Computed values

monoclinic NaVO2 (space group C2/m, #12) was studied in r2SCAN+U shifted to the HSE06 gap, where its refractive index at 589 nm (at 6° from c) equals 1.86, its refractive index at 589 nm (nearly perpendicular to the bc plane) equals 2.03 and its refractive index at 589 nm (along b) equals 2.39.

Within HSE06, monoclinic Cs2LiCu2Br6 (space group C2/m, #12) is found to have a calculated gap of one spin of 4.29 eV.

Within r2SCAN, orthorhombic La3Ni2Cu3 (space group Cmcm, #63) is found to have an absorption of a small sphere in water (400 to 700 nm) of 18 μm²/μm³ and an absorption of a small sphere in water (700 to 1350 nm) of 5.1 μm²/μm³.

When ZnSiAs2 (I-42d) is measured, the thermal conductivity is 14 W/(m K) (300 K). chalcopyrite zinc silicon diarsenide (space group I-42d, #122) (temperature: 300) was studied in r2SCAN+rVV10, where its lattice thermal conductivity in its best direction at 300 K by the Boltzmann equation in r2SCAN equals 23.60 W/(m K), its mean lattice thermal conductivity with one isotope of each element at 300 K by the Boltzmann equation in r2SCAN equals 23.75 W/(m K), its share of the heat-carrying phonons' scattering that is by four-phonon collisions at 300 K by the Boltzmann equation in r2SCAN equals 10.1 %, its free path beyond which half of the heat is carried at 300 K by the Boltzmann equation in r2SCAN equals 265.9 nm, its lattice thermal conductivity along a at 300 K by the Boltzmann equation in r2SCAN equals 23.60 W/(m K) and its lattice thermal conductivity along b at 300 K by the Boltzmann equation in r2SCAN equals 23.60 W/(m K).

Ba2Sr5Sb3O2 (space group I4/mmm) was studied in r2SCAN+rVV10, where its mean Bader charge (Ba) equals 1.19 e, its mean Bader charge (Sr) equals 1.38 e, its mean Bader charge (Sb) equals -2.07 e and its mean Bader charge (O) equals -1.54 e.

Within BEEF-vdW, tetragonal Sr2CaGaN3 (space group P4/mmm, #123) is found to have a lowest optical phonon at the zone centre (negative if imaginary) of -64.36 cm⁻¹.

Within r2SCAN, tetragonal WNiIr2 (space group I4/mmm, #139) is found to have an electrons per atom (filled shells, W 5d) of 4.8, a band centre from the Fermi level (filled shells, W 5d) of -3.69 eV, an electrons per atom (filled shells, Ni 3d) of 8.8, a band centre from the Fermi level (filled shells, Ni 3d) of -1.92 eV, an electrons per atom (filled shells, Ir 5d) of 7.9 and a band centre from the Fermi level (filled shells, Ir 5d) of -3.67 eV.

trigonal Mn2FeHf3Sb6 (space group P-31m, #162) was studied in LDA, where its density of states within about 0.4 eV of the Fermi level equals 0.840 states/eV per atom, its spin polarisation near the Fermi level equals -21.78 % and its largest spin moment on one atom equals 3.320 μB.

Within PBEsol+D3(BJ), cubic Kr (krypton) (space group Fm-3m, #225) is found to have a Poisson's ratio (Hill average) of 0.259.

Within r2SCAN+rVV10, monoclinic TaMo2PtSe8 (space group P2/m, #10) is found to have a formation energy of -0.49 eV/atom.

Within r2SCAN, monoclinic WPd6Pt2 (space group C2/m, #12) is found to have an interband ε2 (0.5 eV) of 116, an interband ε2 (0.75 eV) of 78, an interband ε2 (1 eV) of 70, an interband ε2 (1.25 eV) of 57, an interband ε2 (1.5 eV) of 48 and an interband ε2 (2 eV) of 36.

Cs2CdZnCl6 (space group Fm-3m) was studied in r2SCAN+rVV10 shifted to the HSE06 gap, where its refractive index at long wavelengths equals 1.83, its electronic permittivity equals 3.36, its refractive index at 589 nm equals 1.87, its Abbe number equals 29, its onset of direct absorption at 1 per μm equals 3.53 eV and its calculated onset above band gap equals 0.40 eV.

Within HSE06, tetragonal Fe2AgGa3 (space group P4/mmm, #123) (non-spin-polarized) is found to have a density of states within about 0.4 eV of the Fermi level of 0.365 states/eV per atom.

Within r2SCAN+rVV10, rhombohedral Rb2CdZnCl6 (space group R-3, #148) is found to have an energy above hull of 24 meV/atom, a cohesive energy of 3.06 eV/atom and a density of 3.66 g/cm³.

Within r2SCAN+rVV10, Ca3SbP (space group Pmmn) is found to have a shear modulus of 29.1 GPa, a Young's modulus of 72.0 GPa, a Poisson ratio of 0.24, a density of 3.17 g/cm³, a hydrostatic bulk modulus of 45.0 GPa and a universal anisotropy index of 0.34.

Within r2SCAN, from the Fermi surface, Y5Ir4Si10 (space group P4/mbm) is found to have a mean plasma frequency of 2.87 eV.

When PbFeO3 (charge-ordered orthorhombic perovskite superstructure, Cmcm) is measured, the ordered moment is 3.8 μB (for Fe, 2 K, neutron powder diffraction). Within HSE06, PbFeO3 (space group Pm-3m) is found to have a density of states within about 0.2 eV of the Fermi level of 0.112 states/eV per atom, a spin polarisation near the Fermi level of 56.91 % and a largest spin moment on one atom of 3.655 μB.

Within r2SCAN, the (011) surface of orthorhombic CrN (chromium(III) nitride) (space group Immm, #71) (half a layer of N termination above Cr) is found to have a surface energy of 3.48 J/m2.

CaSc3Se4 (space group Cmmm) was studied in r2SCAN, where its permittivity at 633 nm (ε1) equals -1.1 and its permittivity at 633 nm (ε2) equals 1.8.

Within r2SCAN+rVV10 with HSE06 band edges, Cr (110) deposited on MgF2 (110) (rutile structure) is found to have an electron barrier of 2.75 eV.

tetragonal Mg5CuIn4 (space group P4/mmm, #123) was studied in r2SCAN, where its unscreened plasma energy of free electrons equals 8.35 eV, its least unscreened plasma energy over polarisations equals 7.40 eV, its lowest plasmon equals 11.67 eV, its plasmonic quality −ε1/ε2 at 633 nm equals 1.8, its sunlight absorbed by an opaque piece equals 15 % and its daylight through a 10 nm film equals 20 %.

orthorhombic Y2Al3Si4 (space group Cmce, #64) was studied in r2SCAN, where its resistivity times mean free path along worst axis equals 57.0 ×10⁻¹⁶ Ω m².

N-type conduction in tetragonal ordered Sr0.8Ca0.2S (space group I4/mmm, #139) was studied in HSE06 with spin–orbit coupling, where its highest power factor over relaxation time (300 K) equals 10 ×10¹⁰ W/(m K² s), its highest power factor over relaxation time (600 K) equals 24 ×10¹⁰ W/(m K² s) and its highest power factor over relaxation time (900 K) equals 43 ×10¹⁰ W/(m K² s).

SnO2 (space group Pbcn) was studied in r2SCAN, where its mean phonon frequency (Sn) equals 214 cm-1 and its mean phonon frequency (O) equals 472 cm-1.

Within r2SCAN+U, Rb2InNpCl6 (space group P21/c) is found to have a formation energy of -2.06 eV/atom.

monoclinic TlCoCrF6 (space group Cm, #8) was studied in r2SCAN+U, where its electrons per atom (filled shells, Cr 3d) equals 3.8, its band centre from the valence band top (filled shells, Cr 3d) equals -2.69 eV, its electrons per atom (filled shells, F 2p) equals 5.7 and its band centre from the valence band top (filled shells, F 2p) equals -4.32 eV.

orthorhombic Ba6Tl5 (space group Immm, #71) was studied in r2SCAN, where its states at Fermi level with spin-orbit coupling equals 0.54 per eV per atom.

rhombohedral GdCo12B6 (space group R-3m, #166) was studied in r2SCAN, where its shear modulus equals 120 GPa, its Young's modulus equals 303 GPa, its Poisson ratio equals 0.27, its density equals 8.29 g/cm³, its hydrostatic bulk modulus equals 217 GPa and its universal anisotropy index equals 0.20.

CrO2 (100) [P42/mnm] on CdSe (10-10) [P63mc] was studied in r2SCAN+rVV10 (remark: this method failed a lab check: work of separation), where its work of separation equals 0.487 J/m².

orthorhombic RhPd3Pt4 (space group Immm, #71) was studied in r2SCAN, where its plasma frequency equals 7.22 eV, its rms Fermi velocity equals 4.95 ×10⁵ m/s, its resistivity times mean free path equals 5.18 ×10⁻¹⁶ Ω m², its lowest plasma frequency equals 5.90 eV, its highest plasma frequency equals 8.03 eV and its resistivity times mean free path along best axis equals 4.12 ×10⁻¹⁶ Ω m².

Within HSE06, the (100) surface of ZrVF6 (space group Fm-3m) (ending in half a plane of F over ZrVF4, 2 F and ZrVF4, from the bulk band edges) is found to have a surface ionization energy of 5.87 eV.

monoclinic Cd3Zn3S2Te4 (space group Pm, #6) was studied in PBEsol, where its formation energy equals -0.43 eV/atom.